Task: estimate the r2SCAN+rVV10 result for NaBa4Bi3O (I4/mcm).
Answer: E_f -1.5 eV per atom

Q: What does r2SCAN+D3(BJ) give for niobium diselenide (C2/m, monoclinic) (remark: doubtful: the cell's symmetry or starting geometry may have kept it from a lower structure)?
A: The cell volume per atom is 22 A^3/atom.
In experiments on NbSe2 (P-6m2), the volume is 21.56 Å³/atom (diffraction).

Task: estimate the HSE06 result for K_{Na} in NaLiZnO₂ (P3m1, trigonal) (on 1 of 9 sublattice sites).
Answer: calculated largest gap near EF 3.408 eV and calculated energy gap between occupied and unoccupied states 3.408 eV

Q: What does HSE06 give for MgFeGa (I4mm, tetragonal) (remark: not the ground state; doubtful)?
A: The softest optical mode frequency at q = 0 (negative if unstable) is 152.7 cm⁻¹.

Task: estimate the r²SCAN result for Hf₂V₃Si₄ (P2₁/c, monoclinic).
Answer: electric field gradient Vzz at Hf -4.22 ×10²¹ V/m², EFG asymmetry parameter η at the Hf site 0.60, unsigned quadrupole coupling constant (QCC) of Hf 344 MHz and maximum hafnium nuclear quadrupole resonance (NQR) frequency 70.9 MHz

Task: estimate the r2SCAN with HSE06 band edges result for P_{As} in BeSiAsP (Cc, monoclinic) (under the most favorable growth conditions for the defect).
Answer: defect formation energy at the valence band maximum (q = 0) -0.03 eV

Task: estimate the HSE06+D3(BJ) result for platinum diselenide (R3̄m, rhombohedral) (at 2 GPa).
Answer: calculated Eg 0.0 eV
In experiments on PtSe2 (1T, P-3m1), the band gap is 0.62 eV (film, bilayer, scanning tunneling spectroscopy).

Q: What does r²SCAN give for CaRuBO₅ (C2/c, monoclinic)?
A: The maximum integrated spin magnetization within an atomic sphere is 1.27 μ_B and the energy of the lowest competing magnetic order relative to the lowest altermagnetic order is -33 meV per magnetic atom.

Task: estimate the r2SCAN+rVV10 result for a Pb₂Pa₂O₇(411) slab (Fd3̄m, cubic).
Answer: surface energy σ 1.0 J/m²

Task: estimate the r²SCAN result for CaPd₂Si₃ (C2/m, monoclinic).
Answer: Ca 3d contribution to N(EF) in states per eV per Ca atom 0.23, Pd 4d contribution to N(EF) in states per eV per Pd atom 0.19 and Si 3p contribution to N(EF) in states per eV per Si atom 0.26

Task: estimate the PBEsol result for TaMn2AlB4 (Pmmm).
Answer: softest optical mode frequency at q = 0 (negative if unstable) 166.6 cm⁻¹

Task: estimate the r²SCAN result for Na₂Mg₂O₃ (P2₁/c, monoclinic).
Answer: average electron effective mass 0.39 m0

Q: What does r²SCAN give for a WC-type ZrSe(101̄1) slab (outermost layer Se, subsurface Zr)?
A: The WF is 3.6 eV.

Task: estimate the r²SCAN result for Na₂MoO₂F₄ (P2₁/c, monoclinic).
Answer: band-gap shift per unit pressure 14.3 meV/GPa, calculated ∂Eg/∂(ln V) -0.38 eV, calculated dE_g^dir/d ln V -0.31 eV and bulk modulus B 26.3 GPa

Q: What does r²SCAN give for SrCaAuP (F4̄3m, cubic)?
A: The average electron effective mass is 0.17 m0.

Q: What does r²SCAN give for a C40 niobium disilicide(112̄2) slab?
A: The surface energy σ is 2.2 J/m².